Calculated properties

Formula  Space group  System  Method  Remark  Result  expt.
rhombohedral AlB₃N₃P  #160  -  DFT (r2SCAN)  -  mass density 3.217 g/cc; average distance from each atom to its closest neighbor 1.609 Å; cell length a 2.871 Å; lattice parameter c 28.72 Å; avg. NN distance at the P site (3 neighbors) 1.851 Å  -
gamma′-Co₃Ti (111) surface  -  outermost layer Co3Ti, subsurface Co3Ti  DFT (r2SCAN)  -  local moment on the titanium atoms nearest the surface 0.84 μ_B; local moment on the cobalt atoms nearest the surface 1.58 μ_B  -
hexagonal ZnAuRh₂Ba₄  #187  neutral zinc on the gold site (Zn_Au), 32-atom cell  HSE12s  -  density of electronic states g(E) within roughly 0.4 eV on either side of the Fermi level 0.629 states/eV per atom  -
Rb6NbP4  P63mc  -  r²SCAN+rVV10  -  atomic volume 35.8 Å3/atom  -
rhombohedral AuPd₂RhMg₄  #166  -  DFT (r2SCAN)  -  lightness in the CIE L*a*b* color space 83; redness (a*) 1; CIELAB b* 8; C*ab 8  -
cubic Na₆O₉S₂  #225  -  r²SCAN+rVV10  -  atomic volume 12.9 Å3/atom  -
CaAl2C2  P-3m1  -  DFT (r2SCAN)  -  Fröhlich α (electrons) 0.701; e⁻ polaron binding energy 50 meV; electron effective mass including polaronic renormalisation 0.47 mₑ; hole Fröhlich coupling constant 0.850; binding energy E_pol of a hole polaron 60 meV; m* (hole polaron) 0.94 mₑ  -
rhombohedral NbTa₃Li₄O₁₂  #146  -  hybrid DFT (HSE06)  -  calculated electronic band gap Eg with SOC included 5.13 eV  LiNb0.25Ta0.75O3 (alloy, R3c): band gap = 4.18 eV (diffuse reflectance)
hexagonal CeBaN₂  #194  -  DFT (r2SCAN)  -  bulk elastic modulus 114 GPa  -
Fe12GaSi3  R-3m  -  DFT (r2SCAN)  -  maximum local magnetic moment 2.66 μ_B; spontaneous magnetization 1.755 T; abs((N_↑ − N_↓)/(N_↑ + N_↓)) at EF 45 %; energy of the lowest non-ferromagnetic order relative to the ferromagnetic state 60 meV per magnetic atom  -
SmCuW2O8  P-1  -  DFT (r2SCAN)  -  conduction-band effective mass at 3° from [11̄0] 2.5 mₑ; electron effective mass at 7° from the normal to the ab plane 4.7 mₑ; conduction-band effective mass at 7° from [110] 18 mₑ  -
tetragonal ScAsSe  #129  -  DFT (r2SCAN)  -  enthalpy of formation -1.39 eV per atom  -
Im-3m Mo(110) on P63mc BeO(11-20)  -  -  r²SCAN+rVV10  this method failed a lab check: work of separation  ideal work of separation (W_sep) 1.19 J/m2  -
polar orthorhombic HfO₂  #29  zirconium-hydrogen pair (Zr_Hf–Hᵢ)  hybrid DFT (HSE06)  -  Eb (Zr_Hf⁰ + Hᵢ⁺ → (Zr_Hf–Hᵢ)⁺, > 0 is attractive) 0.01 eV; Eb (Zr_Hf⁰ + Hᵢ⁻ → (Zr_Hf–Hᵢ)⁻, > 0 is attractive) 0.06 eV  -
orthorhombic PtC₄N₂H₁₆Cl₆  #71  -  r²SCAN+rVV10  -  electron band mass 2.20 mₑ  -
tetragonal LiNaPo  #129  -  r²SCAN+rVV10  -  atomic volume 26.6 Å3/atom  -
trigonal AlNiAgF₆  #163  -  r²SCAN+U  -  magnetization M 0.22 μB per atom  -
CsPbInBr5Cl  P1  at 3 GPa  DFT-PBEsol  doubtful  electron band mass 0.64 mₑ  -
HgCd3Se4  P-43m  holes  r²SCAN+SOC  The undoped crystal's own electrons and holes change the coefficient by 10 μV/K or more up to 10¹⁸ per cm³ at 600 K and up to 10¹⁹ at 900 K, and the second set's often at heavier doping and lower temperature too. Those values, of which some even have their sign reversed, hang on the gap, and on giving electrons and holes the same relaxation time. r2SCAN usually makes a gap too narrow. HSE06 gives these bands a gap of 0.94 eV  maximum power factor per unit relaxation time (PF/τ) at room temperature 7.0 ×10¹⁰ W/(m K² s); maximum power factor per unit relaxation time (PF/τ) at 600 K 28 ×10¹⁰ W/(m K² s); maximum power factor per unit relaxation time (PF/τ) at 900 K 56 ×10¹⁰ W/(m K² s)  -
monoclinic GaSr₂GeN  #11  -  DFT (r2SCAN)  -  elastic shear modulus 37 GPa; Young's modulus 89 GPa  -
monoclinic UCsO₃F  #11  -  DFT (r2SCAN)  -  energy above the convex hull 26 meV/atom; cohesive energy 5.77 eV per atom; mass density 6.34 g/cc; ΔEf with SOC -3.197 eV per atom  -
orthorhombic FeMoSi  #63  -  DFT (r2SCAN)  -  mass density 8.05 g/cc; formation energy with respect to competing phases -10 meV/atom; cohesive energy 5.32 eV per atom; electronic density of states at the Fermi level N(EF) 0.49 per eV per atom  -
tetragonal OF₂  #141  -  HSE06+D3  doubtful: two programs disagree under rVV10  calculated VBM–CBM gap 6.06 eV  -
hexagonal AlCoSc  #189  -  DFT (r2SCAN)  -  magnitude of e²qQ/h at the Al site 3.01 MHz; Al NQR frequency ν_NQR (highest line) 0.889 MHz  -